| Formula | Symmetry | System | observed | Method | Remark | Result |
|---|---|---|---|---|---|---|
| Ca3RuAg | Im-3 | - | - | r²SCAN | - | volumetric mass density 3.71 g/cm^3; E_hull (compound itself excluded from the hull) 370 meV atom⁻¹; cohesive energy (E_coh) 2.86 eV per atom; D(E_F) 0.60 per eV per atom |
| CuWAl6 | P4/mmm | - | - | PBEsol | - | frequency of the lowest Γ-point optical mode (negative values denote imaginary frequencies) 47.93 cm^-1 |
| NaZnF3 | Pnma | - | formation enthalpy = -1341 kJ/mol (powder, 298 K, quantitative DTA of the reaction NaF + ZnF2) | r²SCAN | - | E_form -2.8 eV per atom |
| Na2FePo2 | Ibam | - | - | r2SCAN+rVV10 | - | net spin moment 0.0 Bohr magnetons per atom |
| Si10N13 | P-6 | - | - | r2SCAN+rVV10 | - | volume 10 Å³/atom |
| Ga(NH3)F3 | Aem2 | - | - | crystal optics for second-harmonic generation (r2SCAN+rVV10's bands, shifted to HSE06's gap) | - | birefringence (λ = 532 nm) 0.007 |
| rhombohedral Al4C3 | R-3m | - | a = 3.33, c = 24.89 Å (9R, X-ray diffraction), density = 2.99 g/cm³ (theoretical density) | PBEsol | - | lattice parameter a 3.338 Å; unit-cell edge length c 24.99 Å; volumetric mass density 2.974 g/cm^3; ⟨d_NN⟩ 1.967 Å |
| CaCu2Si2 | I4/mmm | - | bulk modulus = 93 GPa | PBEsol | - | bulk modulus B 102 GPa |
| defect chalcopyrite ZnGa2S4 | I-4 | - | - | r2SCAN+rVV10 | - | E_form -0.9 eV per atom |
| monoclinic GaTe | C2/m | sheet, 2 layers | - | MACE-MPA-0+D3(BJ) (machine-learned potential) | - | cleaving energy 0.3 J/m² |
| fluorite-type NbH2 | Fm-3m | -1.2% [001] uniaxial strain | unstrained NbH2 (Fm-3m): volume = 7.92 Å³/atom (diffraction) | PBEsol | - | volume 8 Å³/atom |
| CaMgSi | Pnma | - | - | r2SCAN+rVV10 | - | net spin moment 0.0 Bohr magnetons per atom |
| alpha-HfNI | - | - | - | r2SCAN+D4 | or more | electron effective mass in the heaviest direction 50 mₑ |
| RbInSn2 | P212121 | - | - | r²SCAN | - | volumetric mass density 5.43 g/cm^3; cohesive energy (E_coh) 2.64 eV per atom |
| Sc2FeIr3 | P-3m1 | - | - | PBE | - | volumetric mass density 12.72 g/cm^3; E_hull (compound itself excluded from the hull) 98 meV atom⁻¹; cohesive energy (E_coh) 6.48 eV per atom; D(E_F) 0.55 per eV per atom |
| ordered AgI0.5Br0.5 | P3m1 | - | - | r2SCAN+rVV10 | - | volume 32 Å³/atom |
| K2BaCe2As4 | R-3m | - | - | r2SCAN+rVV10 | - | net spin moment 0.0 Bohr magnetons per atom |
| SmCuO3 | Pnma | - | - | r²SCAN | - | volume 11 Å³/atom |
| Pb2MgO5 | Cmcm | - | - | HSE06 | - | volume 14 Å³/atom |
| Cu2MnSe4 | I-42d | - | - | r²SCAN | - | largest local moment 4.25 Bohr magnetons; spontaneous magnetization 0.00 T; magnitude of the spin polarization at the Fermi level 0.0 %; energy of the lowest non-ferromagnetic order relative to the ferromagnetic state -28 meV per magnetic atom |
| delafossite CuLaO2 | - | - | - | PBEsol | doubtful | harmonic average of the effective mass of holes over crystal directions 1.940 mₑ |
| BaSbO3 | P213 | - | BaSbO3 (breathing-distorted cubic perovskite, Fm-3m): highest zone-centre phonon = 672 cm⁻¹ (powder, Raman scattering) | a learned potential, harmonic, on a structure that the potential relaxed and DFT didn't | - | frequency of the softest zone-centre optic mode with a machine-learning interatomic potential (negative when imaginary) -74 cm^-1; highest Γ-point phonon frequency without LO-TO splitting (machine-learning potential) 676 cm^-1; phonon ω_min over cell-doubling q (ML potential, < 0 if imaginary) -49 cm^-1; wavenumber of the largest imaginary mode from a machine-learned force field (written as negative, 0 if absent) -74 cm^-1; maximum phonon frequency (machine-learning potential) 689 cm^-1 |
| rock-salt CdSe | - | - | CdSe (hexagonal, P63mc): band gap = 1.7 eV; CdSe (wurtzite, P63mc): density = 5.63 g/cm³ | HSE06+D3 | - | computed min. direct gap 2.12 eV; volumetric mass density 7.26 g/cm^3 |
| Mo3CrN4 | P-3m1 | - | - | PBE | doubtful | lattice parameter a 2.838 Å; unit-cell edge length c 11.06 Å |
| KSnAs | P63mc | - | volume = 31.13 Å³/atom (diffraction) | r2SCAN+rVV10 | - | volume 31 Å³/atom |
| Na4OsO5 | I4/m | - | - | r²SCAN | the magnetic order is undecided | net spin moment 0.0 Bohr magnetons per atom |
| KTb2CuS4 | Cmcm | - | - | PBEsol, harmonic | - | PBEsol highest phonon frequency ω_max 335 cm^-1; largest imaginary phonon frequency from PBEsol (shown as negative, 0 if none) 0 cm^-1; minimum PBEsol ω_opt at Γ (< 0 if imaginary) 35 cm^-1; normalized first moment of the Cu partial phonon DOS (PBEsol) 127 cm^-1; DFT-PBEsol per-axis ⟨u²⟩^(1/2) of Cu at T = 298 K 0.106 Å; DFT-PBEsol per-axis ⟨u²⟩^(1/2) of Cu at T = 0 K 0.0493 Å |
| H2N–Si(μ-O)Si(O)–OH dimer subjected to −1% strain | - | - | - | VASP (PBE, half hole) | - | shift in 2p binding energy of the Si atom on the left 1.42 eV; ΔE_B(Si 2p) of the right atom 2.13 eV |
| B2 RuAl | Pm-3m | +1.5% [110]/[001] shear strain | - | PET-OMat-S (machine-learned potential) | - | frequency of the lowest Γ-point optical mode (negative values denote imaginary frequencies) 295.0 cm^-1 |
| ZrWTi2N4 | P-3m1 | - | - | PET-OMat-S (machine-learned potential) | - | volume 11 Å³/atom |
| Sm2Au2Cd | P4/mbm | - | - | r²SCAN | - | E_form -0.8 eV per atom |
| diamond cubic Si | Fd-3m | - | volume = 20.02 Å³/atom (298 K, diffraction) | GFN1-xTB (tight binding) | - | volume 22 Å³/atom |